DFT results

Crystal  Space group  Functional  Remark  Volume [Å³ per atom]  experiment
MnAlPb  I4mm  BEEF-vdW  doubtful: it relaxed to a cell whose proportions differ from the given one's by over 8%  20.8  -
SrCo$_3$(P$_2$O$_7$)$_2$  P2$_1$/c  r²SCAN+U  -  11.6  volume = 11.52 Å³/atom (293 K, diffraction)
AgAu$_6$  P4/mmm  r²SCAN  -  18.8  -
SnIrTe  P2$_1$/c  r²SCAN+rVV10  -  22.5  -
RbAs  P2$_1$2$_1$2$_1$  r²SCAN+rVV10  -  33.8  volume = 34.27 Å³/atom (diffraction)
ScV$_2$  P6/mmm  r²SCAN  -  16.4  -
CsK$_2$PuO$_5$  Immm  r²SCAN+U  -  19.0  -
HfCoGa$_5$  P4/mmm  GGA-PBEsol  -  15.5  -